formula & space group & system & method & theoretical band gap Eg [eV] & expt. \\
\hline
BaCs3SbTe & P-6m2 & - & hybrid DFT (HSE06) & 1.65 & - \\
AlNaCs2P2 & Ibam & - & DD-RSH-CAM with spin-orbit coupling & 2.68 & - \\
TiCuKS3 & Pnma & - & hybrid DFT (HSE06) & 0.98 & - \\
LiZnPS4 & I-4 & at 1.5 GPa & DFT (LDA) & 2.43 & LiZnPS4 (I-4) at ambient pressure: band gap 3.38 eV (powder, optical gap) \\